DFT results

HSE06 run on CuHg2AlTe4 (#31) finished: calculated smallest direct band-gap energy Eg,dir = 1.01 eV, calculated E_gap with SO coupling = 0.76 eV, ρ = 6.66 g cm⁻³, energy above the lowest-energy combination of other phases = 11 meV atom⁻¹
r²SCAN run on YMn6Ge6 (#191), neutral yttrium vacancy defect (Vac_Y), Y-rich growth conditions finished: unrelaxed formation energy E_f = 4.01 eV, net magnetic moment change Δμ = 0.0 Bohr magnetons
r2SCAN+rVV10 run on amorphous Hf0.74Si0.26O2 (remark: a learned potential made the glass) finished: mean Z*_Hf = 4.77 e, mean Z*_O = -2.24 e, mean Z*_Si = 3.55 e
PET-OMat-S (machine-learned potential) run on Nb6WRh (#200), molybdenum incorporated on the tungsten sublattice (Mo_W), 1 of 4 replaced finished: substitution energy E_sub = -0.1 eV
r2SCAN+rVV10 run on Mg2I3Br (C2/m) finished: electron effective mass = 0.46 mₑ
r²SCAN run on Li2AlO(BO3) (P21/c) finished: static k value = 6
r2SCAN+U run on MgMn5O8 (I-4m2), at 300 K finished: third-order force as a percentage of the second-order force for classical thermal displacements = 16, % of heat-carrying phonon scattering from 4ph processes = 5, coherences' conductivity κC as a percentage of total lattice thermal conductivity = 4
r2SCAN+rVV10 shifted to the HSE06 gap run on C7H7ClO4 (P-1) finished: long-wavelength refractive index = 1.77, electronic contribution to the dielectric constant = 3.12, RI at 589 nm = 1.82, optical anisotropy Δn in the long-wavelength limit = 0.449, Δn at 589 nm = 0.502, Vd = 19
r²SCAN run on Mn (P4132) finished: net spin moment = 0.0 μB per atom
SCAN run on MgCdS2 (Pna21), (100) surface, 3.5 Å film finished: surface IP = 6.4 eV
HSE06 run on (11-20)-oriented Ba6IrPt surface (#148), 11.4 Å thick film (remark: doubtful: it includes the strain energy of another functional's geometry) finished: specific surface energy = 0.4 J/m^2
a dielectric-dependent hybrid + spin-orbit coupling run on β-Al1.25In0.25Ga0.5O3/β-AlxIn1−xGaO3 (x = 0.75) (substrate: β-AlIn0.25Ga0.75O3(010)) finished: CBM of β-Al0.75In0.25GaO3 relative to β-Al1.25In0.25Ga0.5O3 = -0.244 eV, calculated bandgap of β-Al1.25In0.25Ga0.5O3 = 5.976 eV, calculated bandgap of β-Al0.75In0.25GaO3 = 5.578 eV
r2SCAN+rVV10 with HSE06 band edges run on SrO(100)/PbTe(100) heterojunction finished: VBM of SrO relative to PbTe = -1.17 eV, CBM of SrO relative to PbTe = 3.22 eV
r²SCAN run on WRu7 (P-6m2) finished: DOS at the Fermi level = 0.76 per eV per atom
HSE12 run on TiNiIn5 (P4/mmm) finished: calculated band gap = 0.0 eV
r²SCAN run on Sc3AuN (R-3c) finished: number of 3d electrons per scandium atom in filled states = 1.8, occupied Sc 3d band center relative to the Fermi level = -2.05 eV, number of 5d electrons per gold atom in filled states = 9.5, occupied Au 5d band center relative to the Fermi level = -4.87 eV, number of 2p electrons per nitrogen atom in filled states = 4.3, occupied N 2p band center relative to the Fermi level = -3.98 eV
r2SCAN+rVV10 run on CsTlTcCl6 (#163) finished: abs(CQ) for Cl = 28.8 MHz, highest nuclear quadrupole resonance frequency of chlorine = 14.5 MHz
r²SCAN run on Mg3Rh4Ga (#166) finished: C_abs/V of a small sphere in water (400–700 nm) = 22 μm²/μm³, C_abs/V of a small sphere in water (700–1350 nm) = 7.1 μm²/μm³
r2SCAN+rVV10 run on RbTlAgI3 (#11) finished: electric field gradient Vzz at Rb = 1.97 ×10²¹ V/m², ηQ(Rb) = 0.98, abs(CQ) for Rb = 6.37 MHz, highest nuclear quadrupole resonance frequency of rubidium = 3.66 MHz, electric field gradient Vzz at Tl = 8.63 ×10²¹ V/m², ηQ(Tl) = 0.34
r²SCAN run on IrAu5Zn6 (#12) finished: imaginary part of the interband dielectric function at 3 eV = 11, imaginary part of the interband dielectric function at 5 eV = 5.9
HSE06 run on CaZrFe4Si4 (#123) (remark: doubtful) finished: largest local spin magnetic moment μ_spin = 1.300 Bohr magnetons
HSE06 run on NiZnAl (#131) finished: formation energy = -0.3 eV atom⁻¹
HSE06 run on (110)-oriented MnSn4Te5 surface (#79), terminated by Sn over Te, from the bulk band edges finished: CBM depth below vacuum = 3.8 eV
r²SCAN run on ordered ZnS0.125Se0.875 (#160), neutral zinc vacancy defect (Vac_Zn) (site 8 of 8), 48-atom simulation cell, with respect to the elemental phases finished: E_form = 3.9 eV
r²SCAN run on LuPd7 (Fm-3m), elements: metals finished: formation energy of the most stable exchange antisite pair = 0.25 eV
r2SCAN+U run on CrO(OH) (Pmn21) finished: net spin moment = 0.0 μB per atom
PET-OMat-S (machine-learned potential) run on SrCu2SiS4 (P-421m) finished: mean atomic volume = 21 Å3/atom
r2SCAN+D3 run on cubic V3Si finished: bulk modulus B0 = 214 GPa [experiment: bulk modulus = 171 GPa (300 K)]
r2SCAN + spin-orbit coupling run on Bi4Te3Se3 (Cm), holes (remark: The undoped crystal's own electrons and holes change the coefficient by 10 μV/K or more up to 10¹⁸ per cm³ at 300 K, up to 10¹⁹ at 600 K and up to 10²⁰ at 900 K, and the second set's often at heavier doping and lower temperature too. Those values, of which some even have their sign reversed, hang on the gap, and on giving electrons and holes the same relaxation time. r2SCAN usually makes a gap too narrow. HSE06 gives these bands a gap of 0.21 eV) finished: Seebeck coefficient at 300 K and a carrier concentration of 1e+18 cm⁻³ = 389 μV/K, Seebeck coefficient at 300 K and a carrier concentration of 1e+19 cm⁻³ = 313 μV/K, Seebeck coefficient at 300 K and a carrier concentration of 1e+20 cm⁻³ = 146 μV/K, Seebeck coefficient at 300 K and a carrier concentration of 1e+21 cm⁻³ = 24 μV/K
r²SCAN run on Cs2RbHgF5 (#71) finished: mean atomic volume = 23 Å3/atom
HSE06 run on ScNi2Ga (Fm-3m), (110) surface, 10.5 Å film finished: density of states N(E) averaged over approximately EF ± 0.2 eV = 0.495 states/eV per atom
r²SCAN run on C10H13NO5 (#2) finished: r2SCAN band gap before spin-orbit correction = 4.69 eV